Calculated properties

[r2SCAN+D3(BJ)] zinc-blende CdTe in F-43m: mean atomic volume = 34.7 Å³ per atom; vs experimental value: volume 34.01 Å³/atom (diffraction)
[DFT-r2SCAN] orthorhombic La3Ru2Rh4Ga9 in No. 65: heat of formation = -0.71 eV/atom
[PBEsol+DMFT at 600 K, paramagnetic] monoclinic NiRhO4 in No. 10, double counting: following, kelvin: 600: energy gap from paramagnetic DMFT = 0.0 eV, m*/m_band (DMFT) = 1.7, Sommerfeld constant per formula unit calculated within DMFT = 21.2 mJ/(mol K²), max. long-lived local moment m_z (DMFT, PM phase) = 0.5 μB, highest DMFT-calculated instantaneous local moment along the quantization axis = 1.48 μB
[DFT-r2SCAN] trigonal CaZn2As2 in No. 164, at 4 GPa: average electron effective mass = 0.30 m_e